Simulation summary

At the hybrid DFT (HSE06) level, a BaBi$_2$O$_6$(10-11) slab (P-31m) (outermost layer O, subsurface O and Bi, from the bulk band edges) shows a surface electron affinity of 5.42 eV. According to hybrid DFT (HSE06), a 2D sheet of Sn$_3$Se$_3$S (P2$_1$/m) (2 layers) has a surface electron affinity of 4.46 eV. According to hybrid DFT (HSE06), the (001) facet of NiFeO(PO$_4$) (Pnma) (outermost layer 2 O, subsurface Fe, from the bulk band edges) has a surface electron affinity of 4.15 eV. According to hybrid DFT (HSE06), a CsMnF$_4$(001) slab (P4/n) (outermost layer half a plane of Cs, subsurface Cs, from the bulk band edges) has a surface electron affinity of 2.19 eV. According to HISS, a Zn$_5$S$_2$SeTe$_2$(100) slab (I-4m2) (4.0 Å film) has a surface electron affinity of 2.93 eV. According to DFT (r2SCAN), an ordered Ca$_2$Ge$_{0.5}$Si$_{0.5}$(01-15) slab (R-3m) (outermost layer Ca, subsurface Ge, from the bulk band edges) has a surface electron affinity of 2.73 eV. At the hybrid DFT (HSE06) level, a KSb$_4$F$_{13}$(110) slab (I-4) (outermost layer half a plane of K, subsurface F, from the bulk band edges) shows a surface electron affinity of 2.07 eV. At the hybrid DFT (HSE06) level, the (010) surface of LaTmO3 (Pnma) (ending in half a plane of LaO over O, from the bulk band edges) (remark: 4f levels left out) shows a surface electron affinity of -1.72 eV. At the HISS+SOC level, a CdZn$_3$S$_2$Te$_2$(11-20) slab (P3m1) (6.2 Å film) shows a surface electron affinity of 3.26 eV. According to hybrid DFT (HSE06), the (11-20) surface of InSbSnS (R3m) (9.5 Å film) has a surface electron affinity of 3.77 eV. According to hybrid DFT (HSE06), a Sr$_3$ZnCoO$_6$(001) slab (C2/c) (outermost layer O, subsurface Sr, from the bulk band edges) has a surface electron affinity of 2.80 eV. At the vdW-DF-C09 level, a SrAg$_2$Te$_2$(11-20) slab (P-3m1) (11.6 Å film) shows a surface electron affinity of 3.09 eV. According to DFT (r2SCAN), an ordered Mg$_{0.5}$Zn$_{0.5}$O(102) slab (I-42d) (outermost layer MgZnO$_2$, subsurface MgZnO$_2$, from the bulk band edges) has a surface electron affinity of 3.48 eV. According to hybrid DFT (HSE06), an As$_2$SeS$_2$(100) slab (P2$_1$/c) (outermost layer S, subsurface As, from the bulk band edges) has a surface electron affinity of 4.10 eV. According to DFT (r2SCAN), an ordered Ga$_{0.5}$Al$_{0.5}$N(11-20) slab (P3m1) (outermost layer GaAlN$_2$, subsurface GaAlN$_2$, from the bulk band edges) has a surface electron affinity of 2.66 eV. According to hybrid DFT (HSE06), a hexagonal La(OH)$_3$(10-10) slab (outermost layer O, subsurface 2 H, from the bulk band edges) has a surface electron affinity of 1.11 eV. According to hybrid DFT (HSE06), a CoSb$_2$S$_2$O$_4$F$_{12}$(001) slab (P-1) (outermost layer F, subsurface F and O, from the bulk band edges) has a surface electron affinity of 4.75 eV. At the hybrid DFT (HSE06) level, the (10-3) surface of K2NdP2S7 (P21/c) (ending in KS (out of K4S8) over half a plane of S, PS, Nd, P, half a plane of S, K3S7 (out of K4S8) and 2 S, from the bulk band edges) (remark: 4f levels left out) shows a surface electron affinity of 2.62 eV. According to hybrid DFT (HSE06), a Ba$_3$Si$_4$P$_6$(10-1) slab (P2$_1$/m) (outermost layer half a plane of Ba, subsurface Si, from the bulk band edges) has a surface electron affinity of 1.86 eV. At the DFT (r2SCAN) level, an ordered Mg$_{0.2}$Zn$_{0.8}$O(010) slab (Immm) (4.3 Å film) shows a surface electron affinity of 3.45 eV. In experiments on Mg0.2Zn0.8O (P63mc), the surface electron affinity is 3.7 eV (film, UPS and UV-vis Tauc gap). At the DFT (r2SCAN) level, a Ba$_3$In$_4$O$_9$(02-27) slab (R32) (outermost layer Ba$_2$In$_2$O$_4$ (out of Ba$_3$In$_4$O$_7$), subsurface O, from the bulk band edges) shows a surface electron affinity of 2.68 eV. At the hybrid DFT (HSE06) level, a Ba$_4$Sn$_3$O$_{10}$(100) slab (Cmce) (outermost layer half a plane of O, subsurface 2 O and Ba$_4$Sn$_3$O$_4$, from the bulk band edges) shows a surface electron affinity of 2.38 eV. At the hybrid DFT (HSE06) level, the (103) surface of MgMn2Se3 (Immm) (ending in MgMn2Se3 over MgMn2Se3, from the bulk band edges) shows a surface electron affinity of 2.80 eV. At the DFT (PBEsol) level, a K$_2$PtH$_4$(100) slab (P4$_2$/mnm) (5.6 Å film) shows a surface electron affinity of 1.58 eV. At the hybrid DFT (HSE06) level, a ScAs$_3$S$_6$(10-1) slab (P2$_1$/m) (outermost layer As, subsurface S and S, from the bulk band edges) shows a surface electron affinity of 4.14 eV. According to r2SCAN+rVV10, a Na$_2$(NH$_3$)$_2$B$_{12}$H$_{12}$(10-10) slab (P-3m1) (outermost layer H, subsurface H and NaN, from the bulk band edges) has a surface electron affinity of 1.28 eV. At the hybrid DFT (HSE06) level, a CaPtF$_6$(11-20) slab (P-31c) (outermost layer F, subsurface 2 F, from the bulk band edges) shows a surface electron affinity of 4.51 eV. At the hybrid DFT (HSE06) level, the (11-1) surface of RbVF4·2H2O (C2/c) (ending in Rb over H, from the bulk band edges) shows a surface electron affinity of 1.76 eV. At the DFT (PBEsol) level, a 2D sheet of Na$_2$PdCl$_6$ (R-3) (4 layers) shows a surface electron affinity of 5.98 eV. At the DFT (r2SCAN) level, a double perovskite Sr$_2$MgWO$_6$(101) slab (I4/m) (outermost layer half a plane of Mg, subsurface O, from the bulk band edges) shows a surface electron affinity of 1.15 eV. According to hybrid DFT (HSE06), a half-Heusler DyPtSb(100) slab (outermost layer DySb, subsurface Pt, from the bulk band edges) (remark: 4f levels left out) has a surface electron affinity of 2.64 eV. According to DFT (r2SCAN), a LaB$_2$O$_4$Cl(001) slab (P-1) (outermost layer Cl, subsurface La, from the bulk band edges) has a surface electron affinity of 3.35 eV.